First-principles data

AlB3N4 [P-43m, cubic] by PBEsol -> ΔHf -1.11 eV/atom
Cs3Co2Fe3O10 [C2] by r²SCAN+U -> ΔHf -1.49 eV/atom
Rb2KTaOS3 [Cm, monoclinic] by LDA -> ΔHf -1.60 eV/atom
SrMgCdP2 [P3m1] by r²SCAN+rVV10 -> ΔHf -0.96 eV/atom
La2NiMnO6 [Fm-3m] by r2SCAN -> ΔHf -2.81 eV/atom
Ag2Cu7O8 [Cmm2] by r2SCAN -> ΔHf -0.61 eV/atom
ThCr2Si2-type LaIr2Si2 by r2SCAN -> ΔHf -0.95 eV/atom
TiTaCu2 [P-6m2, hexagonal] by PBEsol -> ΔHf 0.19 eV/atom
Mn2Fe5O12 [R-3, rhombohedral] by r²SCAN+U -> ΔHf -1.63 eV/atom
LiTaWO6 [P-421m, tetragonal] by r2SCAN -> ΔHf -2.67 eV/atom
AgGa3As2Se2 [P-4m2, tetragonal] by r²SCAN+rVV10 -> ΔHf -0.46 eV/atom
PdInSn2 [Cmce, orthorhombic] by r2SCAN -> ΔHf -0.27 eV/atom
CaBeSiO4 [Cc, monoclinic] by PBE -> ΔHf -2.92 eV/atom
TaNbCN [Pmm2, orthorhombic] by r2SCAN -> ΔHf -0.84 eV/atom
Ba2YBSe5 [P-1, triclinic] by r²SCAN+rVV10 -> ΔHf -1.74 eV/atom
Rb3CuSe2 [R-3c, rhombohedral] by r²SCAN+rVV10 -> ΔHf -1.03 eV/atom
ScI2F [Immm, orthorhombic] by vdW-DF-cx -> ΔHf -2.17 eV/atom
perovskite RbMnF3 [Pm-3m] by r²SCAN+U -> ΔHf -3.04 eV/atom
CaPb5Sn2 [I4/mmm] by PBE -> ΔHf -0.14 eV/atom
Cs2SbF7 [Fm-3m, cubic] by r2SCAN -> ΔHf -2.60 eV/atom
LaTeCl [Pnma, orthorhombic] by r²SCAN+rVV10 -> ΔHf -2.37 eV/atom
L10 AuCu by PBE -> ΔHf -0.06 eV/atom; vs experiment: formation enthalpy = -18 kJ/mol (at 320 K, by liquid tin solution calorimetry)
NaLiSrFeN2 [P-4n2, tetragonal] by r2SCAN -> ΔHf -0.33 eV/atom
IrPtNiAl3 [P4mm, tetragonal] by PBE (remark: doubtful: it includes the strain energy of another functional's geometry) -> ΔHf -0.81 eV/atom